Rb2FeCrF6 in I4/mmm
functional: HSE06
calculated Eg: 4.12 eV

Rb2NaRhF6 in Fm-3m
functional: HSE06
lowest zone-centre optic mode frequency (negative when imaginary): 73.02 cm⁻¹

CeFe2GeO6 in C2/m, monoclinic
functional: r²SCAN+U
distance to the convex hull: 216 meV/atom
calculated density: 6.00 g cm⁻³

HfS6SnV in Cm, monoclinic
functional: rev-vdW-DF2
net magnetization: 0.11 μ_B/atom

Na4Si23 in Pm-3n
functional: r2SCAN
ΔEf: 0.01 eV/atom

scheelite-type BaWO4 in I41/a
functional: PBEsol
lowest zone-centre optic mode frequency (negative when imaginary): 58.67 cm⁻¹
direction-averaged optical dielectric constant: 3.548
isotropically averaged refractive index n(λ → ∞): 1.884
birefringence (ne − no): 0.003
expt.: refractive index 1.84

CoScZr in Cm, monoclinic
functional: r2SCAN
Sc 3d electron count per atom (filled states): 1.8
centre of gravity of the occupied Sc 3d states with respect to the Fermi energy: -1.63 eV
Zr 4d electron count per atom (filled states): 3.2
centre of gravity of the occupied Zr 4d states with respect to the Fermi energy: -1.79 eV
Co 3d electron count per atom (filled states): 7.9
centre of gravity of the occupied Co 3d states with respect to the Fermi energy: -2.08 eV

baddeleyite-type HfO2, pair made of calcium substituting for hafnium and tungsten substituting for hafnium (CaHf–WHf)
functional: PBE0
remark: the host may rearrange around Ca_Hf–W_Hf(+3); the host may rearrange around Ca_Hf–W_Hf(+2)
transition level ε(+2/+3) measured from the VBM: 0.60 eV